Calculated properties

[r2SCAN] L21 InZrCu2: V/N = 16 Å^3/atom; vs experiment: volume = 16.15 Å³/atom (diffraction)
[r2SCAN] AlGa2FeMn2 (space group #25): V/N = 14 Å^3/atom
[PBEsol] θ-Al2Cu: V/N = 14 Å^3/atom; vs experiment: volume = 14.96 Å³/atom (diffraction)
[r2SCAN] SnCr3Na3S8 (space group #166): V/N = 19 Å^3/atom
[r2SCAN+U+rVV10] CsKCoBr4 (space group P21/m): V/N = 34 Å^3/atom
[r2SCAN] Ag3Cu7 (space group #123): V/N = 13 Å^3/atom
[r2SCAN] Ir2BaBP (space group #107): V/N = 19 Å^3/atom
[r2SCAN] Pt2RhSc (space group #123): V/N = 15 Å^3/atom
[PBEsol] Li3VO4 (space group P-43m): V/N = 10 Å^3/atom; vs experiment: Li3VO4 (Pmn21): volume = 10.65 Å³/atom (diffraction)
[HSE06] HfAlNaO4 (space group #62): V/N = 12 Å^3/atom
[r2SCAN] ZrCeCa2N4 (space group #10): V/N = 14 Å^3/atom
[PBEsol] AlB2-type TaB2 (space group P6/mmm): V/N = 9 Å^3/atom; vs experiment: volume = 8.98 Å³/atom (diffraction)
[r2SCAN] ZrPu3Na4S8 (space group #166): V/N = 23 Å^3/atom
[r2SCAN+rVV10] Ba6Sb2PSe (space group #14): V/N = 42 Å^3/atom
[r2SCAN] Mg5ScLa2 (space group #139): V/N = 27 Å^3/atom
[HSE06] Mg3Cd2HgSe6 (space group P3m1), at 8 GPa: V/N = 25 Å^3/atom